Crystal	Symmetry	System	Functional	Remark	Result	experiment
K2BaBe2F8	R-3m	-	hybrid DFT (HSE06)	-	theoretical band gap 9.72 eV	-
Ba5Pb3	I4/mcm	-	DFT (r2SCAN)	-	avg. Bader vol. (Ba) 36.3 Å^3; avg. Bader vol. (Pb) 60.5 Å^3	-
melt-quenched amorphous GeSe (atomic ratio Ge:Se = 49:51)	-	-	r2SCAN+rVV10	a learned potential made the glass	mass density 4.76 g cm⁻³	-
Li₂Ti₂Tc₂O₉	P3̄c1, trigonal	-	DFT (r2SCAN)	-	largest local moment 1.58 μB; μ0M 0.00 T; energy by which FM order is favored over the best competing order -153.1 meV per magnetic atom	-
fluorite UO₂	-	-	DFT (r2SCAN)	-	single-crystal elastic constant C33 371 GPa; single-crystal elastic constant C44 66.2 GPa; single-crystal elastic constant C66 66.2 GPa	C44 59.7 GPa (experiment of Fritz)
CaP	P6̄2m, hexagonal	As(P), site 4h at 1/3 2/3 0.2	r2SCAN with HSE06 band edges	-	number of unpaired electrons (q = 0) 0.00; number of unpaired electrons (q = -1) 1	-
Bi₂MnSnO₆	R3, rhombohedral	-	r2SCAN+U	-	n(Bi 6s) per atom summed over filled states 1.8; centre of gravity of the occupied Bi 6s states with respect to the top of the valence band -9.21 eV; n(Bi 6p) per atom summed over filled states 1.4; centre of gravity of the occupied Bi 6p states with respect to the top of the valence band -4.39 eV; n(Mn 3d) per atom summed over filled states 5.2; centre of gravity of the occupied Mn 3d states with respect to the top of the valence band -2.29 eV	-
CuTi(PO4)2	P21/m	-	DFT (r2SCAN)	-	incompressibility 39 GPa	-
NH₄Al(CO₃)(OH)₂	Pnma, orthorhombic	electrons as charge carriers	HSE06 with spin–orbit coupling	-	S at carrier concentration 1e+18 cm⁻³ and T = 900 K -597 μV K⁻¹; S at carrier concentration 1e+19 cm⁻³ and T = 900 K -400 μV K⁻¹; S at carrier concentration 1e+20 cm⁻³ and T = 900 K -214 μV K⁻¹; S at carrier concentration 1e+21 cm⁻³ and T = 900 K -82 μV K⁻¹	-
Ba₂MgAl₇	P4̄m2, tetragonal	-	DFT (r2SCAN)	-	average volume per atom 24.4 Å3/atom	-
MoIr₂Al	P4/mmm, tetragonal	-	r2SCAN+rVV10	-	N(E) within ~0.2 eV of EF 0.271 states/eV per atom; mean Fermi speed 7.583 10⁵ m/s	-
ordered Mg₀.₈Cd₀.₂Te	P3m1, trigonal	-	r2SCAN+rVV10 and r2SCAN	signs depend on the cell's orientation	piezoelectric coefficient d15 9.2 pC/N; piezoelectric coefficient d22 0.2 pC/N; piezoelectric coefficient d31 3.3 pC/N; piezoelectric coefficient d33 -6.6 pC/N	-
Fe2HfGe	Fm-3m	-	DFT (r2SCAN)	-	E above hull 275 meV per atom; E_coh 5.04 eV/atom; ρ 11.51 g cm⁻³; energy of formation including the spin-orbit interaction -0.148 eV/atom	-
Au₃VTe₄	P4̄3m, cubic	-	DFT (PBEsol)	-	formation enthalpy -0.12 eV/atom	-
Cu2BeSnSe4	I-4	electrons	HSE06 with spin–orbit coupling	-	S at carrier concentration 1e+18 cm⁻³ and T = 900 K -529 μV K⁻¹; S at carrier concentration 1e+19 cm⁻³ and T = 900 K -340 μV K⁻¹; S at carrier concentration 1e+20 cm⁻³ and T = 900 K -180 μV K⁻¹; S at carrier concentration 1e+21 cm⁻³ and T = 900 K -70 μV K⁻¹	-
melt-quenched amorphous Ta–Ge–Zn–Al–O (18.4 at.% Ta, 7.9 at.% Ge, 2.8 at.% Zn, 2.5 at.% Al and 68.4 at.% O)	-	-	r2SCAN+rVV10	a learned potential made the glass	average Born effective charge of Al 3.21 e; average Born effective charge of Ge 3.76 e; average Born effective charge of O -2.20 e; average Born effective charge of Ta 5.80 e; average Born effective charge of Zn 2.38 e	-
La₅ZnGa₄	P4/mmm, tetragonal	-	DFT (r2SCAN)	-	theoretical band gap 0.00 eV	-
RhVO₄	P1̄, triclinic	-	hybrid DFT (HSE06)	-	theoretical band gap 0.99 eV	-
anhydrite II (CaSO₄)	-	-	HSEsol	-	theoretical band gap 8.14 eV	-
Na2MnSiO4	Pc	-	r2SCAN+U	-	electron density-of-states effective mass 0.46 m_0; Nc at 300 K 7.8e+18 cm^-3; separation between the lowest conduction band and the next one of the same spin 2.11 eV; hole effective mass 22 m_0; hole density-of-states effective mass 18 m_0; effective density of states for holes at T = 300 K 2e+21 cm^-3	-
H2MnOCl2	Pnma	-	hybrid DFT (HSE06)	-	highest spin moment of any atom 4.408 μB	-
Y₂RuPt₃Ga₄	P4̄m2, tetragonal	-	DFT (r2SCAN)	-	n(Ga 4s) per atom summed over filled states 1.1; occupied Ga 4s band center relative to the Fermi level -7.14 eV; n(Ga 4p) per atom summed over filled states 2.2; occupied Ga 4p band center relative to the Fermi level -3.47 eV	-
triclinic CuWO₄	-	-	DFT (r2SCAN)	-	stiffness matrix element C24 -21.7 GPa; stiffness matrix element C25 -22.1 GPa; stiffness matrix element C26 -56.3 GPa; stiffness matrix element C34 -28.3 GPa; stiffness matrix element C35 -47.6 GPa; stiffness matrix element C36 -13.3 GPa	-
FePb₂	Fmmm, orthorhombic	-	HISS	-	net magnetic moment μ 0.00 μB per atom	-
C₁₉H₁₅BINO₂	P1̄, triclinic	-	r2SCAN+rVV10	-	size of the N NMR quadrupolar coupling CQ 3.55 MHz; position of the highest-frequency peak in the nitrogen NQR spectrum 2.70 MHz; iodine electric field gradient (Vzz) 105 ×10²¹ V/m²; iodine electric field gradient (EFG) asymmetry parameter 0.06; size of the I NMR quadrupolar coupling CQ 1751 MHz; position of the highest-frequency peak in the iodine NQR spectrum 525 MHz	-
NaYNiWO₆	P2₁, monoclinic	-	r2SCAN+U	-	average volume per atom 11.3 Å3/atom	volume 11.32 Å³/atom (300 K, diffraction)
Ga₂Te₅ in bilayer form	-	-	r2SCAN+rVV10	this method failed a lab check: work of separation	interlayer separation energy 0.282 J m⁻²	-
NaBCl₄	Cmcm, orthorhombic	-	DFT (r2SCAN)	-	theoretical direct band gap 6.612 eV	-
K₂CuP₄O₁₂(010) surface	Cc, monoclinic	terminated by 2 O, with 2 P beneath, from the bulk band edges	DFT (r2SCAN)	-	surface ionisation energy 8.13 eV	-
Sr₂Au₄Ga₃Si	P4̄m2, tetragonal	-	DFT (r2SCAN)	-	N(EF) 0.38 per eV per atom	-
TlTiSnCl₆	C2/c, monoclinic	-	r2SCAN+U+rVV10	-	Ti–Cl nearest-neighbor distance 2.38 Å; Sn–Cl nearest-neighbor distance 2.67 Å; Tl–Cl nearest-neighbor distance 3.12 Å	-
purple plague (AuAl2)	Fm-3m	-	DFT (r2SCAN)	-	average linear thermal expansivity at T = 300 K 10.2 10⁻⁶/K; average linear CTE (300–1000 K) 11.0 10⁻⁶/K; mean linear CTE at 300 K (full QHA) 10.8 10⁻⁶/K; mode-averaged Grüneisen parameter ⟨γ⟩ at T = 300 K 1.69; thermal pressure coefficient γV at 300 K 3.6 MPa/K; zero-point volume expansion 0.53 % of volume	-